Computed values

compound	symmetry	case	theory	result	observed
Cu(O2)F	C2221	at 600 K	r2SCAN+rVV10	lattice heat conductivity 4.3 W/(m K); phonon thermal conductivity of the isotopically pure crystal 4.3 W/(m K); lattice thermal conductivity of a polycrystal with 100 nm grains 3.7 W/(m K); lattice thermal diffusivity α_L 1.2 mm²/s; heat capacity at constant volume (C_v) 3.70 MJ/(m³ K); anharmonic phonon linewidth as a percentage of phonon frequency (weighted by heat capacity) 4.2	-
CaCuO₃Sr	C2/m, #12	temperature: 300 K	DFT (r2SCAN)	κ_ph ∥ a 6.6 W/(m K); b-direction phonon thermal conductivity k_ph 7.9 W/(m K); lattice part of the thermal conductivity along c 5.0 W/(m K)	-
alpha-Na2S2	P-62m	at 300 K	DFT (r2SCAN)	lattice heat conductivity 1.9 W/(m K); phonon thermal conductivity of the isotopically pure crystal 1.9 W/(m K); lattice thermal conductivity of a polycrystal with 100 nm grains 1.6 W/(m K); lattice thermal diffusivity α_L 1.1 mm²/s; heat capacity at constant volume (C_v) 1.73 MJ/(m³ K); anharmonic phonon linewidth as a percentage of phonon frequency (weighted by heat capacity) 6.1	-
Ba₃NiO₉Ru₂	P6₃/mmc, #194	temperature: 600 K	r2SCAN+U	lattice heat conductivity 2.0 W/(m K); phonon thermal conductivity of the isotopically pure crystal 2.0 W/(m K); lattice thermal conductivity of a polycrystal with 100 nm grains 1.8 W/(m K); lattice thermal diffusivity α_L 0.70 mm²/s; heat capacity at constant volume (C_v) 2.88 MJ/(m³ K); anharmonic phonon linewidth as a percentage of phonon frequency (weighted by heat capacity) 4.2	-
FNa₅Nd₄O₁₆Si₄	I-4, #82	temperature: 300 K	DFT (r2SCAN)	κ_ph ∥ a 0.91 W/(m K); b-direction phonon thermal conductivity k_ph 0.91 W/(m K); lattice part of the thermal conductivity along c 1.2 W/(m K)	-
AgAlS₂	Pna2₁, #33	temperature: 300 K	DFT (r2SCAN)	κ_ph ∥ a 1.0 W/(m K); b-direction phonon thermal conductivity k_ph 1.0 W/(m K); lattice part of the thermal conductivity along c 1.0 W/(m K)	-
Hf2FeNiBi2	I-42d	at 300 K	DFT (r2SCAN)	lattice heat conductivity 16 W/(m K); phonon thermal conductivity of the isotopically pure crystal 16 W/(m K); lattice thermal conductivity of a polycrystal with 100 nm grains 9.5 W/(m K); lattice thermal diffusivity α_L 7.9 mm²/s; heat capacity at constant volume (C_v) 2.01 MJ/(m³ K); anharmonic phonon linewidth as a percentage of phonon frequency (weighted by heat capacity) 0.69	-
BaY2O4	Cmcm	at 300 K	DFT (r2SCAN)	κ_ph ∥ a 9.5 W/(m K); b-direction phonon thermal conductivity k_ph 5.5 W/(m K); lattice part of the thermal conductivity along c 6.3 W/(m K)	BaY2O4 (Pnma): thermal conductivity 3.9 W/(m K) (polycrystal, 88% dense, 298 K, laser flash with Neumann-Kopp heat capacity); BaY2O4 (orthorhombic, Pnma): thermal conductivity 3.1 W/(m K) (298 K)
stannite CuZn2InS4	I-42m	at 300 K	DFT (r2SCAN)	κ_ph ∥ a 14 W/(m K); b-direction phonon thermal conductivity k_ph 14 W/(m K); lattice part of the thermal conductivity along c 13 W/(m K)	-
LaCoB3O7	Cmme	at 300 K	r2SCAN+U	lattice heat conductivity 9.8 W/(m K); phonon thermal conductivity of the isotopically pure crystal 9.9 W/(m K); lattice thermal conductivity of a polycrystal with 100 nm grains 6.5 W/(m K); lattice thermal diffusivity α_L 3.8 mm²/s; heat capacity at constant volume (C_v) 2.61 MJ/(m³ K); anharmonic phonon linewidth as a percentage of phonon frequency (weighted by heat capacity) 1.2	-
BaGeSe₂	Pmc2₁, #26	temperature: 300 K	r2SCAN+rVV10	lattice heat conductivity 1.9 W/(m K); phonon thermal conductivity of the isotopically pure crystal 1.9 W/(m K); lattice thermal conductivity of a polycrystal with 100 nm grains 1.5 W/(m K); lattice thermal diffusivity α_L 1.4 mm²/s; heat capacity at constant volume (C_v) 1.39 MJ/(m³ K); anharmonic phonon linewidth as a percentage of phonon frequency (weighted by heat capacity) 2.4	-
O₅Y₂Zr	Pnma, #62	temperature: 300 K	DFT (r2SCAN)	lattice heat conductivity 6.8 W/(m K); phonon thermal conductivity of the isotopically pure crystal 6.8 W/(m K); lattice thermal conductivity of a polycrystal with 100 nm grains 4.7 W/(m K); lattice thermal diffusivity α_L 2.4 mm²/s; heat capacity at constant volume (C_v) 2.77 MJ/(m³ K); anharmonic phonon linewidth as a percentage of phonon frequency (weighted by heat capacity) 1.9	-
BiCa₃N	P6₃/mmc, #194	temperature: 600 K	r2SCAN+rVV10	lattice heat conductivity 2.8 W/(m K); phonon thermal conductivity of the isotopically pure crystal 2.8 W/(m K); lattice thermal conductivity of a polycrystal with 100 nm grains 2.4 W/(m K); lattice thermal diffusivity α_L 1.7 mm²/s; heat capacity at constant volume (C_v) 1.64 MJ/(m³ K); anharmonic phonon linewidth as a percentage of phonon frequency (weighted by heat capacity) 4.0	-
CoGaNiO₄	P4₁22, #91	temperature: 600 K	r2SCAN+U	lattice heat conductivity 20 W/(m K); phonon thermal conductivity of the isotopically pure crystal 20 W/(m K); lattice thermal conductivity of a polycrystal with 100 nm grains 9.8 W/(m K); lattice thermal diffusivity α_L 5.1 mm²/s; heat capacity at constant volume (C_v) 3.91 MJ/(m³ K); anharmonic phonon linewidth as a percentage of phonon frequency (weighted by heat capacity) 1.2	-
AsFeNTh	P4/nmm, #129	temperature: 300 K	DFT (r2SCAN)	κ_ph ∥ a 20 W/(m K); b-direction phonon thermal conductivity k_ph 20 W/(m K); lattice part of the thermal conductivity along c 4.3 W/(m K)	-
ClGaS	Pmn2₁, #31	temperature: 600 K	r2SCAN+rVV10	κ_ph ∥ a 2.8 W/(m K)	-
B₂BiFO₄	P3₂, #145	temperature: 300 K	DFT (r2SCAN)	lattice heat conductivity 2.5 W/(m K); phonon thermal conductivity of the isotopically pure crystal 2.5 W/(m K); lattice thermal conductivity of a polycrystal with 100 nm grains 1.8 W/(m K); lattice thermal diffusivity α_L 1.1 mm²/s; heat capacity at constant volume (C_v) 2.35 MJ/(m³ K); anharmonic phonon linewidth as a percentage of phonon frequency (weighted by heat capacity) 1.8	-
strontianite (CO₃Sr)	-	temperature: 600 K	DFT (r2SCAN)	b-direction phonon thermal conductivity k_ph 1.8 W/(m K); lattice part of the thermal conductivity along c 1.9 W/(m K)	-
NiO₄W	C2/m, #12	temperature: 300 K	r2SCAN+U	κ_ph ∥ a 6.2 W/(m K); b-direction phonon thermal conductivity k_ph 5.2 W/(m K); lattice part of the thermal conductivity along c 5.7 W/(m K)	-
rhombohedral FOSm	-	temperature: 300 K	DFT (r2SCAN)	κ_ph ∥ a 8.6 W/(m K); b-direction phonon thermal conductivity k_ph 8.6 W/(m K); lattice part of the thermal conductivity along c 5.6 W/(m K)	-
BaFGaO₄Sr₂	I4/mcm, #140	temperature: 300 K	DFT (r2SCAN)	lattice heat conductivity 2.8 W/(m K); phonon thermal conductivity of the isotopically pure crystal 2.8 W/(m K); lattice thermal conductivity of a polycrystal with 100 nm grains 2.2 W/(m K); lattice thermal diffusivity α_L 1.2 mm²/s; heat capacity at constant volume (C_v) 2.34 MJ/(m³ K); anharmonic phonon linewidth as a percentage of phonon frequency (weighted by heat capacity) 2.5	-
half-Heusler NiSnZr	-	temperature: 600 K	DFT (r2SCAN)	lattice heat conductivity 8.9 W/(m K); phonon thermal conductivity of the isotopically pure crystal 9.3 W/(m K); lattice thermal conductivity of a polycrystal with 100 nm grains 6.7 W/(m K); lattice thermal diffusivity α_L 4.1 mm²/s; heat capacity at constant volume (C_v) 2.14 MJ/(m³ K); anharmonic phonon linewidth as a percentage of phonon frequency (weighted by heat capacity) 1.2	-
MnPtS₄	C2/m, #12	temperature: 600 K	r2SCAN+rVV10	lattice heat conductivity 17 W/(m K); phonon thermal conductivity of the isotopically pure crystal 17 W/(m K); lattice thermal conductivity of a polycrystal with 100 nm grains 11 W/(m K); lattice thermal diffusivity α_L 7.9 mm²/s; heat capacity at constant volume (C_v) 2.13 MJ/(m³ K); anharmonic phonon linewidth as a percentage of phonon frequency (weighted by heat capacity) 0.88	-
Ga₂Ru	Fddd, #70	temperature: 300 K	DFT (r2SCAN)	lattice heat conductivity 7.6 W/(m K); phonon thermal conductivity of the isotopically pure crystal 7.8 W/(m K); lattice thermal conductivity of a polycrystal with 100 nm grains 5.3 W/(m K); lattice thermal diffusivity α_L 2.7 mm²/s; heat capacity at constant volume (C_v) 2.77 MJ/(m³ K); anharmonic phonon linewidth as a percentage of phonon frequency (weighted by heat capacity) 1.1	thermal conductivity 7 W/(m K) (polycrystal, 95% dense, 295 K, laser flash)